Task: estimate the TASK result for zinc tantalate (space group P42/mnm, tetragonal) (uniaxial strain ∥ [001]: +3%).
Answer: computed minimum direct band gap 4.015 eV
When unstrained ZnTa2O6 (Pbcn) is measured, the band gap is 4.36 eV.

Task: estimate the r²SCAN+D3(BJ) result for Cu2BaGeS3Se (space group P1, triclinic) ((100) plane strained biaxially by +1%).
Answer: computed minimum direct band gap 1.050 eV

Task: estimate the r²SCAN+D3(BJ) result for C2Cl4N3P (space group Cmcm, orthorhombic).
Answer: computed minimum direct band gap 3.984 eV

Q: What does hybrid DFT (HSE06) give for Ca4Sb2S (space group I-42d, tetragonal) ((001) plane strained biaxially by +1%)?
A: The computed minimum direct band gap is 1.813 eV, the energy difference ΔE with respect to the unstrained lattice is 1.614 meV/atom and the mean in-plane stress σ∥ (positive = tensile) is 0.918 GPa.

Task: estimate the MN12-SX result for chalcopyrite silver aluminum telluride (P = 4 GPa).
Answer: computed minimum direct band gap 2.457 eV
Measurements on AgAlTe2 (chalcopyrite, I-42d) at ambient pressure find a band gap of 2.35 eV.

Task: estimate the HSE06+D3 result for hafnium disulfide (space group Fd-3m, cubic).
Answer: computed minimum direct band gap 1.334 eV

Task: estimate the DD-RSH-CAM result for barium yttrium tantalate (space group C2/m, monoclinic).
Answer: computed minimum direct band gap 6.321 eV
In experiments on Ba2YTaO6 (Fm-3m), the band gap is 4.6 eV (powder, diffuse reflectance).

Q: What does hybrid DFT (HSE06) give for Ru3Ge (space group Fm-3m, cubic) (cell parameters taken from Co3Ge) (remark: doubtful)?
A: The computed minimum direct band gap is 1.049 eV.

Task: estimate the evGW@r²SCAN result for orthorhombic BaSi2 (space group Pnma) (+2.4% biaxial strain in the (100) plane).
Answer: computed minimum direct band gap 1.615 eV
As measured, BaSi2 (Pnma) has a smallest direct gap of 1.39 eV (film, 500 nm, 295 K, direct absorption edge from photocurrent spectrum).

Q: What does DFT (r2SCAN) give for ordered Cd0.4Zn0.6Se0.6Te0.4 (space group R3m, rhombohedral) ((11-20) plane strained biaxially by -1%)?
A: The computed minimum direct band gap is 0.499 eV.

Task: estimate the optB88-vdW result for ZrAg3NaSe4 (space group P-43m, cubic) ((111)-plane biaxial strain: +2%, cell clamped out of plane).
Answer: computed minimum direct band gap 1.485 eV

Q: What does DFT-PBEsol give for ordered Cs0.5Na0.5TaO3 (space group Fm-3m, cubic)?
A: The computed minimum direct band gap is 2.022 eV.

Q: What does hybrid DFT (HSE06) give for KMg4As3 (space group R-3m) (on the lattice of KMg4Sb3)?
A: The computed minimum direct band gap is 0.873 eV and the orientationally averaged effective hole mass (harmonic average) is 0.283 m_0.

Task: estimate the DD-r²SCANH result for MnCsSb (space group P4/nmm, tetragonal) (cell parameters taken from RbMnSb).
Answer: computed minimum direct band gap 1.292 eV and largest local spin magnetic moment μ_spin 4.205 μB
Experiment gives unstrained MnCsSb (P4/nmm) an ordered moment of 4.31 μB (powder, for Mn, 10 K, neutron diffraction).

Task: estimate the r²SCAN+rVV10 result for Pb3SrS4 (space group R-3m, rhombohedral).
Answer: computed minimum direct band gap 1.165 eV

Task: estimate the hybrid DFT (HSE06) result for ordered In0.4Ga0.4Al0.2Sb (space group C2221, orthorhombic) ((001)-plane biaxial strain: +1%, cell clamped out of plane).
Answer: computed minimum direct band gap 0.560 eV

Task: estimate the hybrid DFT (HSE06) result for LiRb2AsF6 (space group Fm-3m, cubic).
Answer: computed minimum direct band gap 6.301 eV

Q: What does DD-r²SCANH give for In3Al4P4As3 (space group R3m) (at 3 GPa)?
A: The computed minimum direct band gap is 2.205 eV.